{"formula": "rhombohedral V2NbTaPbO11", "sg": "#160", "xc": "PET-MAD-S 1.6 (machine-learned potential)", "volume per atom [Å3/atom]": 15.3}
{"formula": "monoclinic Cu3Mn4Y2C3", "sg": "#15", "xc": "r2SCAN", "volume per atom [Å3/atom]": 12.9}
{"formula": "tetragonal Rh2CoScB", "sg": "#123", "xc": "r2SCAN", "volume per atom [Å3/atom]": 13.0}
{"formula": "cubic Ti2CuTe4", "sg": "#227", "xc": "r2SCAN+rVV10", "volume per atom [Å3/atom]": 25.8}
{"formula": "Pt3Cu2Ge", "sg": "Cmmm", "xc": "vdW-DF3-opt2", "volume per atom [Å3/atom]": 14.0}
{"formula": "cubic Pd3PrS4", "sg": "#223", "xc": "r2SCAN", "volume per atom [Å3/atom]": 19.2}
{"formula": "rhombohedral MoHgF6", "sg": "#166", "xc": "HISS", "volume per atom [Å3/atom]": 29.4}
{"formula": "tetragonal PdPt2Co", "sg": "#123", "xc": "OFR2", "volume per atom [Å3/atom]": 13.9}
{"formula": "rhombohedral VNb4ZrN6", "sg": "#146", "xc": "HSE06", "volume per atom [Å3/atom]": 10.4}
{"formula": "orthorhombic antiperovskite Ca3SiO", "sg": "#62", "case": "under biaxial strain of +0.5% in the (010) plane", "xc": "r2SCAN", "volume per atom [Å3/atom]": 21.1, "measured": "unstrained Ca3SiO (Pnma): volume = 20.98 Å³/atom (diffraction)"}
{"formula": "cubic PdMoTi2", "sg": "#225", "xc": "MS2", "volume per atom [Å3/atom]": 15.3}
{"formula": "Cd2Sn4Se5Te", "sg": "P3m1", "xc": "PBEsol", "volume per atom [Å3/atom]": 25.8}
{"formula": "triclinic Hf7CeO16", "sg": "#2", "xc": "HSE06", "volume per atom [Å3/atom]": 11.9}
{"formula": "monoclinic Sc3LaTe6", "sg": "#12", "xc": "HSE06", "volume per atom [Å3/atom]": 33.6}
{"formula": "tetragonal ZnCuRu2", "sg": "#99", "xc": "PET-MAD-S 1.6 (machine-learned potential)", "volume per atom [Å3/atom]": 13.1}
{"formula": "orthorhombic CrTi5", "sg": "#65", "xc": "r2SCAN", "volume per atom [Å3/atom]": 17.0}
{"formula": "triclinic Y2W2O13Te2", "sg": "#2", "xc": "r2SCAN", "volume per atom [Å3/atom]": 13.3}
{"formula": "YZnAlGe2", "sg": "P3m1", "xc": "r2SCAN", "volume per atom [Å3/atom]": 20.4}
{"formula": "monoclinic Al6CoFe5", "sg": "#10", "xc": "r2SCAN", "volume per atom [Å3/atom]": 12.3}
{"formula": "monoclinic Sc4NS", "sg": "#12", "xc": "r2SCAN", "volume per atom [Å3/atom]": 18.4}
{"formula": "tetragonal GaInAu2Se4", "sg": "#82", "xc": "r2SCAN+rVV10", "volume per atom [Å3/atom]": 25.6}
{"formula": "VMo2NiP4", "sg": "P-3m1", "xc": "r2SCAN", "volume per atom [Å3/atom]": 13.8}
{"formula": "monoclinic BiPbPd2", "sg": "#8", "xc": "r2SCAN+rVV10", "volume per atom [Å3/atom]": 20.8}
{"formula": "tetragonal Cr2MoSi", "sg": "#131", "xc": "r2SCAN", "volume per atom [Å3/atom]": 13.0}
{"formula": "rhombohedral Sn3PS4F3", "sg": "#146", "xc": "r2SCAN", "volume per atom [Å3/atom]": 25.9}
{"formula": "Mg2NbN3", "sg": "C2/c", "xc": "HSE06", "volume per atom [Å3/atom]": 10.3}
{"formula": "orthorhombic LaGeBi", "sg": "#63", "xc": "LDA", "volume per atom [Å3/atom]": 26.9}
{"formula": "monoclinic Ir2CoY8", "sg": "#12", "xc": "r2SCAN", "volume per atom [Å3/atom]": 28.3}
{"formula": "orthorhombic BiCuPd14", "sg": "#38", "xc": "r2SCAN", "volume per atom [Å3/atom]": 15.3}
{"formula": "monoclinic MgTbB5O10", "sg": "#14", "xc": "r2SCAN", "volume per atom [Å3/atom]": 8.9}
{"formula": "orthorhombic Al4CoPt2Ir", "sg": "#65", "xc": "SG4", "volume per atom [Å3/atom]": 13.4}
{"formula": "hexagonal Na3Sb", "sg": "#194", "xc": "HSE06", "volume per atom [Å3/atom]": 29.1, "measured": "volume = 29.48 Å³/atom (diffraction)"}